We ran r2SCAN on BaCuPt2Zn4 in R-3m, no. 166 and found that its Ba 5p orbital occupancy per atom is 6.0, its barycentre of the filled part of the Ba 5p band referenced to the Fermi energy is -13.83 eV, its Pt 5d orbital occupancy per atom is 9.4, its barycentre of the filled part of the Pt 5d band referenced to the Fermi energy is -3.35 eV, its Cu 3d orbital occupancy per atom is 9.8 and its barycentre of the filled part of the Cu 3d band referenced to the Fermi energy is -3.27 eV.
We ran r2SCAN + SOC on P2S6Sn in R3, no. 146 and found that its intrinsic Saa(900 K) is -43 μV/K and its Sc (undoped, 900 K) is -654 μV/K.
When orthorhombic InS (010) grown on rhombohedral Sr2NI (0001), coincidence cell 2 is calculated with r2SCAN+rVV10, the interface separation energy is 0.485 J/m^2, the minimum distance across the interface d_min is 2.96 angstrom and the interface dipole is -0.0591 eV.
We ran r2SCAN+U on Sr3CoIrO6 in C2/c and found that its site-averaged Co spin moment (incl. induced contributions) is 3 μ_B and its site-averaged Ir spin moment (incl. induced contributions) is 1 μ_B.
When p-type transport in S2SnSr in Cm, no. 8 is calculated with r2SCAN + SOC (remark: The undoped crystal's own electrons and holes change the coefficient by 10 μV/K or more up to 10¹⁸ per cm³ at 900 K, and the second set's often at heavier doping and lower temperature too. Those values hang on the gap, and on giving electrons and holes the same relaxation time. r2SCAN usually makes a gap too narrow. HSE06 gives these bands a gap of 0.82 eV), the peak τ-scaled power factor σS²/τ at 300 K under the constraint abs(S) ≥ 100 μV K⁻¹ is 3.6 ×10¹⁰ W/(m K² s), the peak τ-scaled power factor σS²/τ at 600 K under the constraint abs(S) ≥ 100 μV K⁻¹ is 12 ×10¹⁰ W/(m K² s) and the peak τ-scaled power factor σS²/τ at 900 K under the constraint abs(S) ≥ 100 μV K⁻¹ is 45 ×10¹⁰ W/(m K² s).
We ran r2SCAN+rVV10 on RbTlGeI4 in I4mm and found that its calculated minimum direct energy gap is 0.88 eV and its bandgap calculated with spin–orbit coupling (SOC) is 0.76 eV.
We ran r2SCAN+rVV10 on the interchange of one Mg atom and one Zn atom in Bi4Ca2MgZn in I-4m2, no. 119 (charge: 0) and found that its formation energy of a pair of neighbouring anti-site defects is 0.18 eV.
When CuNb3O8 in P2_1/c, no. 14 is calculated with r2SCAN + SOC (remark: The undoped crystal's own electrons and holes change the coefficient by 10 μV/K or more up to 10¹⁹ per cm³ at 600 K and up to 10²⁰ at 900 K, and the second set's often at heavier doping and lower temperature too. Those values, of which some even have their sign reversed, hang on the gap, and on giving electrons and holes the same relaxation time. r2SCAN usually makes a gap too narrow. HSE06 gives these bands a gap of 1.76 eV; The holes are so heavy that they may hop rather than move in bands, which the calculation assumes), the intrinsic carrier density at 600 K is 5.9e+17 per cm³ and the intrinsic carrier density at 900 K is 1.6e+19 per cm³.
We ran PBE0 on GeNa2S4Sr in R3c, no. 161 (on the r2SCAN structure) and found that its calculated minimum direct energy gap is 4.53 eV. In experiments on it, the band gap is 3.8 eV (powder, optical absorption edge).
When interstitial Te in rock-salt BaTe in Fm-3m (in the growth that favours it most) is calculated with r2SCAN+rVV10 with HSE06 band edges, the charge-state +2 formation energy (EF at the VB maximum) is 1.13 eV, the charge-state +1 formation energy (EF at the VB maximum) is 1.40 eV, the charge-state 0 formation energy (EF at the VB maximum) is 1.69 eV, the charge-state -1 formation energy (EF at the VB maximum) is 4.25 eV and the charge-state -2 formation energy (EF at the VB maximum) is 6.46 eV.
When HfYOx glass (Hf:Y = 52:48) is calculated with r2SCAN+rVV10 (remark: a learned potential made the glass), the glass-limit thermal conductivity at 300 K from Cahill's formula is 0.91 W m⁻¹ K⁻¹, the κ_min (Cahill-Pohl, high-T limit) is 1.0 W m⁻¹ K⁻¹, the longitudinal sound speed cL is 5.01 km/s and the transverse sound speed cT is 2.59 km/s.
We ran r2SCAN on BaC2O6Zn in R-3, no. 148 and found that its bulk modulus B is 81 GPa.
We ran r2SCAN on TaPd2Pt5 in I4/mmm and found that its reflectance at a wavelength of 450 nm is 59 %, its reflectance at a wavelength of 550 nm is 61 %, its reflectance at a wavelength of 633 nm is 65 % and its reflectance at a wavelength of 650 nm is 67 %.
When an antimony substitutional on bismuth in BiIO3Te in P2_1/c, no. 14 (1 in 4) is calculated with SCAN+rVV10 (remark: doubtful: it includes the strain energy of another functional's geometry), the substitutional energy is 0.07 eV.
We ran r2SCAN + SOC on Br2Cl4Rb2Tc in I4/mmm, no. 139 and found that its Cl orbital moment for magnetization along the c axis is 0.004 μ_B, its orbital moment of Br for a-axis magnetisation is 0.001 μ_B and its orbital moment of Cl for a-axis magnetisation is 0.002 μ_B.
When BaBiPdSb in Cmcm, no. 63 is calculated with r2SCAN+rVV10, the Ba 5p orbital occupancy per atom is 6.0, the barycentre of the filled part of the Ba 5p band referenced to the Fermi energy is -13.91 eV, the Pd 4d orbital occupancy per atom is 9.4, the barycentre of the filled part of the Pd 4d band referenced to the Fermi energy is -3.17 eV, the Bi 6s orbital occupancy per atom is 1.8 and the barycentre of the filled part of the Bi 6s band referenced to the Fermi energy is -11.07 eV.
When Ge5Ti6 in Ibam, no. 72 is calculated with r2SCAN, the ħω_p is 2.0 eV, the root-mean-square Fermi velocity is 0.16 ×10⁶ m/s, the Allen–Dynes logarithmically averaged phonon energy is 20 meV, the ħω̄_2 is 22 meV, the electron-phonon coupling constant λ times mean square phonon energy is 380 meV² and the energy below which phonons contribute 50% of the EPC constant λ is 19 meV.
When Ga4SnZn2 in C2/m, no. 12 is calculated with r2SCAN, the Sn 5s orbital occupancy per atom is 1.6, the barycentre of the filled part of the Sn 5s band referenced to the Fermi energy is -6.14 eV, the Sn 5p orbital occupancy per atom is 2.0 and the barycentre of the filled part of the Sn 5p band referenced to the Fermi energy is -3.78 eV.
When a selenium substitutional on sulfur (next to 2 Hg and 2 Zn) in Hg3MgS6Zn2 in Cm, no. 8 (1 in 18) is calculated with PET-OMat-S+D3(BJ) (machine-learned potential), the substitutional energy is 0.27 eV.
We ran r2SCAN on CdCu2SSe3Si in Cm, no. 8 and found that its Kurtz–Perry effective second-harmonic generation coefficient dKP is 23.7 pm/V, its maximum SHG coefficient d for parallel pump and harmonic polarizations is 41.7 pm/V and its Miller δ is 0.069 pm/V.
We ran r2SCAN on Y2Pt9Ga in P4/mmm and found that its bulk modulus B is 200 GPa.
We ran r2SCAN on TiP in P63/mmc and found that its ħω_max is 52 meV.
When orthorhombic Ag3AsS4 (110) grown on t-HfO2 (101) is calculated with r2SCAN+rVV10, the interface separation energy is 0.49 J/m^2, the minimum distance across the interface d_min is 2.33 angstrom and the interface dipole is -0.15 eV.
We ran r2SCAN on RhAu3Zn6 in P21/m and found that its mean Rh Bader volume is 17.6 Å^3, its mean Au Bader volume is 20.1 Å^3 and its mean Zn Bader volume is 12.0 Å^3.